| Formula | Symmetry | Theory | Result | observed |
|---|---|---|---|---|
| InAl2P2Sb | P3m1 | PET-OMAD-S (machine-learned potential) | lowest zone-center optical phonon frequency (negative if imaginary) 58.66 1/cm; αV/3 (300 K) 4.313 10⁻⁶/K; Grüneisen γ(300 K) 0.546; molar heat capacity at constant pressure and 300 K 133.62 J/(mol K); 298.15 K entropy 176.28 J/(mol K) | - |
| LiAu2Al | Fm-3m | GGA-PBEsol | lowest zone-center optical phonon frequency (negative if imaginary) 84.07 1/cm; αV/3 (300 K) 17.55 10⁻⁶/K; Grüneisen γ(300 K) 2.367; molar heat capacity at constant pressure and 300 K 94.88 J/(mol K); 298.15 K entropy 145.16 J/(mol K) | - |
| Cd2ZnTe3 | I-4m2 | GGA-PBEsol | lowest zone-center optical phonon frequency (negative if imaginary) 37.18 1/cm; αV/3 (300 K) 6.412 10⁻⁶/K; Grüneisen γ(300 K) 0.673; molar heat capacity at constant pressure and 300 K 146.16 J/(mol K); 298.15 K entropy 272.58 J/(mol K) | - |
| Li2PtIn | F-43m | GGA-PBEsol | lowest zone-center optical phonon frequency (negative if imaginary) 136.7 1/cm; αV/3 (300 K) 15.28 10⁻⁶/K; Grüneisen γ(300 K) 1.553; molar heat capacity at constant pressure and 300 K 92.44 J/(mol K); 298.15 K entropy 127.60 J/(mol K) | - |
| ordered Al0.5Ga0.5N | R-3m | PET-OMAD-S (machine-learned potential) | lowest zone-center optical phonon frequency (negative if imaginary) 197.7 1/cm; αV/3 (300 K) 8.177 10⁻⁶/K; in-plane (⊥ c) coefficient of linear thermal expansion at 300 K 9.263 10⁻⁶/K; αc at 300 K 6.005 10⁻⁶/K; Grüneisen γ(300 K) 1.809; molar heat capacity at constant pressure and 300 K 37.02 J/(mol K) | - |
| B3AlP4 | P3m1 | GGA-PBEsol | lowest zone-center optical phonon frequency (negative if imaginary) 93.67 1/cm; αV/3 (300 K) 0.793 10⁻⁶/K; Grüneisen γ(300 K) 0.141; molar heat capacity at constant pressure and 300 K 135.52 J/(mol K); 298.15 K entropy 121.52 J/(mol K) | - |
| antifluorite dilithium oxide (Li2O) | - | GGA-PBE | lowest zone-center optical phonon frequency (negative if imaginary) 420.6 1/cm; αV/3 (300 K) 21.48 10⁻⁶/K; Grüneisen γ(300 K) 1.451; molar heat capacity at constant pressure and 300 K 54.96 J/(mol K); 298.15 K entropy 38.67 J/(mol K) | linear thermal expansion coefficient 33.6 10⁻⁶/K (298 to 1273 K), heat capacity 54.1 J/(mol K) (298 K), standard entropy 37.7 J/(mol K) (cubic, 298 K) |
| ordered InAs0.75Sb0.25 | P3m1 | PET-OMAD-S (machine-learned potential) | lowest zone-center optical phonon frequency (negative if imaginary) 29.57 1/cm; αV/3 (300 K) 4.334 10⁻⁶/K; in-plane (⊥ c) coefficient of linear thermal expansion at 300 K 5.921 10⁻⁶/K; αc at 300 K 1.159 10⁻⁶/K; Grüneisen γ(300 K) 0.479; molar heat capacity at constant pressure and 300 K 47.96 J/(mol K) | - |
| chalcopyrite ZnSnAs2 | I-42d | PET-OMAD-S (machine-learned potential) | lowest zone-center optical phonon frequency (negative if imaginary) 58.09 1/cm; αV/3 (300 K) 6.216 10⁻⁶/K; Grüneisen γ(300 K) 0.692; molar heat capacity at constant pressure and 300 K 94.92 J/(mol K); 298.15 K entropy 148.76 J/(mol K) | heat capacity 96.4 J/(mol K), standard entropy 163.7 J/(mol K) |
| molybdenum diboride (MoB2) | P63/mmc | PET-OMAD-S (machine-learned potential) | lowest zone-center optical phonon frequency (negative if imaginary) 179.8 1/cm; αV/3 (300 K) 4.799 10⁻⁶/K; in-plane (⊥ c) coefficient of linear thermal expansion at 300 K 4.933 10⁻⁶/K; αc at 300 K 4.530 10⁻⁶/K; Grüneisen γ(300 K) 1.355; molar heat capacity at constant pressure and 300 K 48.24 J/(mol K) | MoB2 (AlB2 type, P6/mmm): linear thermal expansion coefficient 7.7 10⁻⁶/K; MoB2 (P6/mmm): linear thermal expansion coefficient 6.4 10⁻⁶/K (in the basal plane, 300 K, high-temperature X-ray powder diffraction); MoB2 (phase not stated): linear thermal expansion coefficient 10 10⁻⁶/K (along c, 300 to 900 K) |
| elpasolite cesium sodium yttrium fluoride (Cs2NaYF6) | Fm-3m | GGA-PBEsol | lowest zone-center optical phonon frequency (negative if imaginary) 65.22 1/cm; αV/3 (300 K) 30.90 10⁻⁶/K; Grüneisen γ(300 K) 1.626; molar heat capacity at constant pressure and 300 K 239.5 J/(mol K); 298.15 K entropy 352.0 J/(mol K) | - |
| CaCu5-type YCu5 | P6/mmm | GGA-PBEsol | lowest zone-center optical phonon frequency (negative if imaginary) 52.21 1/cm; αV/3 (300 K) 13.07 10⁻⁶/K; Grüneisen γ(300 K) 1.770; molar heat capacity at constant pressure and 300 K 147.06 J/(mol K); 298.15 K entropy 208.02 J/(mol K) | - |
| ordered ZnS0.5Se0.5 | P3m1 | GGA-PBEsol | lowest zone-center optical phonon frequency (negative if imaginary) 61.04 1/cm; αV/3 (300 K) 6.938 10⁻⁶/K; in-plane (⊥ c) coefficient of linear thermal expansion at 300 K 7.437 10⁻⁶/K; αc at 300 K 5.940 10⁻⁶/K; Grüneisen γ(300 K) 0.798; molar heat capacity at constant pressure and 300 K 46.48 J/(mol K) | - |
| antifluorite disodium telluride (Na2Te) | - | GGA-PBEsol | lowest zone-center optical phonon frequency (negative if imaginary) 137.5 1/cm; αV/3 (300 K) 26.82 10⁻⁶/K; Grüneisen γ(300 K) 1.288; molar heat capacity at constant pressure and 300 K 74.85 J/(mol K); 298.15 K entropy 124.83 J/(mol K) | heat capacity 77.3 J/(mol K) (C1 type, 298.15 K) |
| KYS2 | R-3m | PET-OMAD-S (machine-learned potential) | lowest zone-center optical phonon frequency (negative if imaginary) 102.5 1/cm; αV/3 (300 K) 16.39 10⁻⁶/K; in-plane (⊥ c) coefficient of linear thermal expansion at 300 K 15.12 10⁻⁶/K; αc at 300 K 18.94 10⁻⁶/K; Grüneisen γ(300 K) 1.397; molar heat capacity at constant pressure and 300 K 95.48 J/(mol K) | - |
| BaAlGeH | P3m1 | PET-OMAD-S (machine-learned potential) | lowest zone-center optical phonon frequency (negative if imaginary) 103.5 1/cm; αV/3 (300 K) 15.46 10⁻⁶/K; in-plane (⊥ c) coefficient of linear thermal expansion at 300 K 8.979 10⁻⁶/K; αc at 300 K 28.41 10⁻⁶/K; Grüneisen γ(300 K) 1.349; molar heat capacity at constant pressure and 300 K 77.60 J/(mol K) | - |